crystal & space group & system & functional & remark & calculated energy gap [eV] & lab value \\
\hline
tetragonal ordered BaAu2Ge0.5Si1.5 & No. 115 & - & HSE06 & - & 0.00 & - \\
(110) cubic MgNbOsGa surface & No. 216 & 19.9 Å thick film & HISS+SOC & - & 0.00 & - \\
monoclinic Na2Cu2ThS4 & No. 12 & - & r2SCAN & - & 1.23 & - \\
orthorhombic PbZnS2 & No. 31 & at 1 GPa & vdW-DF-cx & - & 0.23 & - \\
tetragonal ZrTa5Pt2 & No. 115 & constrained to the TiTa5Pt2 lattice & HSE06 & - & 0.00 & - \\
W3Co2Al3 & P-62m & +2.4% biaxial strain in the (11-20) plane & SOGGA & - & 0.00 & - \\
cubic V3Zn2N & No. 213 & - & r2SCAN & - & 0.00 & - \\
triclinic MgZn5Ti12O30 & No. 1 & - & HSE06 & - & 4.32 & - \\
orthorhombic zinc monoarsenide & - & - & HSE06 & - & 0.90 & band gap 0.9 eV (diffuse reflectance) \\
monoclinic technetium tetrabromide (TcBr4) & No. 13 & - & HSE06 & - & 2.22 & - \\
cubic methane (CH4) & No. 217 & at 1 GPa & r2SCANh & - & 9.49 & - \\
Hf3O & R32 & - & r2SCAN & - & 0.00 & - \\
monoclinic K2AcBiTe4 & No. 10 & - & HSE06 & - & 2.04 & - \\
hexagonal LuCuGe & No. 194 & - & BEEF-vdW & - & 0.00 & - \\
SrSiO3 & Pm-3m & - & rSCAN & - & 3.66 & - \\
Pd3Cu2Au3 & Immm & - & r2SCAN & - & 0.00 & - \\
cubic MoRh7 & No. 225 & - & r2SCAN & - & 0.00 & - \\
rhombohedral Sc2N & No. 166 & - & r2SCAN & - & 0.00 & - \\
orthorhombic germanium monosulfide (GeS) & No. 63 & - & HSE06 & - & 0.83 & GeS (orthorhombic layered alpha-GeS, Pnma): band gap 1.56 eV (300 K, optical absorption) \\
orthorhombic Sc3Au11 & No. 71 & - & r2SCAN & - & 0.00 & - \\
Na2Mn2Cl3F3 & R32 & - & HSE06 & - & 5.20 & - \\
Lu1.5Ho0.5Ge2O7 & P41212 & random alloy & HSE06 & 4f levels left out & 5.68 & - \\
cubic RbBaRhH6 & No. 216 & - & r2SCAN & - & 3.16 & - \\
spinel cadmium indium selenide & No. 227 & - & DD-r2SCANH with spin-orbit coupling & - & 1.38 & CdIn2Se4 (phase not stated): band gap 1.55 eV (298 K) \\